Calculated properties

Sr2PbSnTe4 (R-3m), (01-15) surface plane; DFT (r2SCAN); surface energy per unit area 0.3 J m-2
Tl3InCl6 (P42/m); r²SCAN+rVV10; E_f -1.4 eV/atom
Zn2FeAl3O8 (R-3m); DFT (r2SCAN); maximum local moment m_max 3.93 μ_B; magnetisation μ0M 0.00 T; energy gain of the FM state over the most stable alternative spin configuration -19 meV per magnetic atom
CHN5O3 (Cc); r²SCAN+rVV10; computed lowest direct band-gap energy E_dir 3.484 eV
Mg2RhIrO8 (Cmmm); DFT (r2SCAN); ρλ along the worst axis 535 ×10⁻¹⁶ Ω m²; current spin polarisation P 86 %
La6CoIrSn2 (C2/m), 119Sn Mössbauer spectrum; DFT (r2SCAN); isomer shift (IS) at the Sn site relative to CaSnO3 or SnO2 1.89 mm/s; Sn quadrupole splitting -0.27 mm/s; Sn-site Vzz 3.23 ×10²¹ V/m²; (Vxx − Vyy)/Vzz at the Sn site 0.11
HfTi3O8 (P-1), holes; HSE06+SOC; thermopower at 300 K for a doping level of 1e+18 cm⁻³ 642 μV K⁻¹; thermopower at 300 K for a doping level of 1e+19 cm⁻³ 446 μV K⁻¹; thermopower at 300 K for a doping level of 1e+20 cm⁻³ 261 μV K⁻¹; thermopower at 300 K for a doping level of 1e+21 cm⁻³ 114 μV K⁻¹
YBO2Te (Cmc21); DFT (r2SCAN); upper limit of the phonon spectrum 1566 cm-1; frequency of the uppermost LO branch as q → 0 1566 cm-1; average phonon frequency ⟨ω⟩ 446 cm-1; first-moment Debye temperature 856 K; maximum phonon gap width Δω_max 130 cm-1; zero-point energy 83.0 meV atom⁻¹
P2Se (P21/m); r²SCAN+rVV10; elastic modulus c44 23.3 GPa; elastic modulus c55 13.6 GPa; elastic modulus c66 44.5 GPa; elastic modulus c15 -3.5 GPa; elastic modulus c25 -2.7 GPa; elastic modulus c35 -0.2 GPa
Ba5Ge2Si (I4/mcm); DFT (r2SCAN); Ba 5d contribution to N(EF) in states per eV per Ba atom 0.31; Ge 4s contribution to N(EF) in states per eV per Ge atom 0.024; Ge 4p contribution to N(EF) in states per eV per Ge atom 0.26; Si 3p contribution to N(EF) in states per eV per Si atom 0.11
UCoSbH2 (P63/mmc); DFT (r2SCAN); net spin moment 0.0 Bohr magnetons per atom
monoclinic TaTe2(20-1)/body-centered cubic Mo(100); r²SCAN+rVV10; interfacial work of separation 2.24 J m-2; closest atomic contact across the interface 2.72 Å; contact potential difference Φ(TaTe2) − Φ(Mo) 1.03 eV
SrMgAgAu (R3m); DFT (r2SCAN); distance between the nearest magnesium and gold atoms 2.76 Å; distance between the nearest magnesium and silver atoms 2.80 Å; distance between the nearest strontium and gold atoms 3.21 Å
chalcopyrite copper aluminum telluride; r²SCAN and r²SCAN+rVV10; low-frequency dielectric constant 10
VMnAl (P4/nmm); DFT (r2SCAN); E_f -0.2 eV/atom
Cs3KSb2O5 (Cm); r²SCAN+rVV10; E_hull 21 meV atom⁻¹; cohesive energy (E_coh) 3.79 eV/atom; calculated density 4.67 g/cm^3; DFT+SOC formation energy -1.683 eV/atom
Au4GaSn2Sb (P2/m); DFT (r2SCAN); imaginary part of the interband dielectric function at 0.5 eV 112; imaginary part of the interband dielectric function at 0.75 eV 47; imaginary part of the interband dielectric function at 1 eV 33; imaginary part of the interband dielectric function at 1.25 eV 23; imaginary part of the interband dielectric function at 1.5 eV 21; imaginary part of the interband dielectric function at 2 eV 22
CdZnSe2 (P3m1), electrons; HSE06+SOC; peak thermoelectric power factor per relaxation time at 300 K 1.4 ×10¹⁰ W/(m K² s); peak thermoelectric power factor per relaxation time at 600 K 3.9 ×10¹⁰ W/(m K² s); peak thermoelectric power factor per relaxation time at 900 K 7.0 ×10¹⁰ W/(m K² s)
Ga3AlO6 (P-1), interstitial O (O_i); r²SCAN with HSE06 band edges (remark: further charges may be stable); transition level ε(0/+1) measured from the VBM 1.31 eV; transition level ε(0/+1) measured down from the CBM 3.32 eV; transition level ε(-2/0) measured from the VBM 3.18 eV; transition level ε(-2/0) measured down from the CBM 1.45 eV
Hg4CdS5 (P3m1), electrons; r²SCAN+SOC (remark: The undoped crystal's own electrons and holes change the coefficient by 10 μV/K or more up to 10¹⁸ per cm³ at 600 K and up to 10¹⁹ at 900 K, and the second set's often at heavier doping and lower temperature too. Those values hang on the gap, and on giving electrons and holes the same relaxation time. r2SCAN usually makes a gap too narrow); thermopower at 600 K for a doping level of 1e+18 cm⁻³ -110 μV K⁻¹; thermopower at 600 K for a doping level of 1e+19 cm⁻³ -77 μV K⁻¹
BaAg2AsSe4 (I222); r²SCAN+rVV10; unscreened Drude plasma frequency ħω_p 1.85 eV; lowest of the three principal unscreened plasma energies 1.55 eV; lowest bulk plasmon energy 0.57 eV; interband threshold energy Eib 0.70 eV; above-plasmon transparency window width 0.13 eV; opaque-surface solar absorptance α_sol 70 %
SrCu3O4 (Pm-3n); r²SCAN+U; mean free path at which the normalized cumulative κph reaches 0.5 at 300 K in r²SCAN+U BTE calculations 38.1 nm; four-phonon contribution to the total scattering rate of heat-carrying phonons at 300 K (BTE, r2SCAN+U) 4.0 %
strontium orthogermanate (Sr2GeO4) (P21/m), at 2 GPa; AM05; computed lowest direct band-gap energy E_dir 3.894 eV
C5H6NO7V3 (P21); r²SCAN+rVV10; average Bader charge of N -1.37 e; average Bader charge of H 0.21 e; average Bader charge of V 2.14 e; average Bader charge of C 0.20 e; average Bader charge of O -1.04 e
Cu3Ru4O12 (Im-3); DFT (r2SCAN); elastic shear modulus 109 GPa; modulus of elasticity 284 GPa; Poisson's coefficient ν 0.30; calculated density 6.61 g/cm^3; modulus of hydrostatic compression 241 GPa; universal anisotropy index (5G_V/GR + KV/KR − 6) 0.48
corundum-type gallia; DFT-PBEsol (remark: without LO-TO splitting); highest phonon wavenumber at q = 0 (without LO–TO splitting) 669 cm-1 [experiment: Ga2O3 (corundum, R-3c): highest zone-centre phonon = 686.7 cm⁻¹ (film, Raman scattering)]
MgCd2O3 (P-3m1); r²SCAN+SOC (remark: The undoped crystal's own electrons and holes change the coefficient by 10 μV/K or more up to 10¹⁸ per cm³ at 900 K, and the second set's often at heavier doping and lower temperature too. Those values hang on the gap, and on giving electrons and holes the same relaxation time. r2SCAN usually makes a gap too narrow. HSE06 gives these bands a gap of 2.08 eV); intrinsic thermopower at 900 K -430 μV K⁻¹
LaAg5Al2 (Immm); DFT (r2SCAN); 400–700 nm absorption cross section per volume of a sphere in water in the small-particle limit 31 μm²/μm³; 700–1350 nm absorption cross section per volume of a sphere in water in the small-particle limit 3.6 μm²/μm³
Y4Ir2In5 (P2/m); DFT (r2SCAN); real dielectric function ε1(633 nm) -7.3; ε″(633 nm) 15
K2OsCdH6 (P-3m1); DFT (r2SCAN); hole eff. mass (ab plane) 27 m₀; effective hole mass along the crystallographic c axis 2.3 m₀
Mg3Sc4Se8 (C2/m); hybrid DFT (HSE06); largest sphere-integrated Sc moment magnitude 0.26 μ_B
Tm2Fe12P7 (P-6); DFT (r2SCAN); total magnetic moment without the 4f contribution 0.00 μB per formula unit